the Ca7Sb3O2 (101) surface in I4/mmm was studied in r2SCAN, where its surface energy equals 0.59 J/m2. yttrium rhodium nickel boride (YRh2NiB) in P4/mmm was studied in HSE06, where its bulk modulus equals 188 GPa. Within r²SCAN+rVV10 with HSE06 band edges, N on S's site in Ac3Si2S8I in C2/c (site 8f at 0.15 0.1 0.85, in the growth that favours it most) (remark: further charges may be stable) is found to have a formation energy with Fermi level at valence band top (charge 0) of 2.94 eV and a formation energy with Fermi level at valence band top (charge -1) of 3.75 eV. Within r²SCAN+U, potassium copper aluminum fluoride (KCuAlF6) in Pnma is found to have an electrons per atom (filled shells, F 2p) of 5.7 and a band centre from the valence band top (filled shells, F 2p) of -2.82 eV. Zn3STe2 in Cc was studied in PBEsol (remark: doubtful), where its mean electronic relative permittivity equals 8.272 and its long-wavelength refractive index (mean over directions) equals 2.876. Within r2SCAN, Zn2CdSeTe2 in C222 is found to have a lattice constant a of 4.245 Å, a lattice constant b of 7.432 Å, a lattice constant c of 9.817 Å, a density of 6.191 g/cm³, a mean distance to the nearest neighbour of 2.649 Å and a mean distance from Cd to its 4 nearest neighbours of 2.834 Å. Ca3Pd4P4 in Immm was studied in r2SCAN, where its interband ε2 (3 eV) equals 7.3 and its interband ε2 (5 eV) equals 6.3. CuAu-ordered copper aluminium disulphide was studied in HSE06, where its computed band gap equals 2.76 eV. Measurements on CuAlS2 (I-42d) find a band gap of 3.35 eV.